Computed values

According to DFT-r2SCAN, EuAg₄Sb₂ [R3̄m] has an average volume per atom of 23 Å^3/atom. When it is measured, the volume is 22.72 Å³/atom (295 K, diffraction).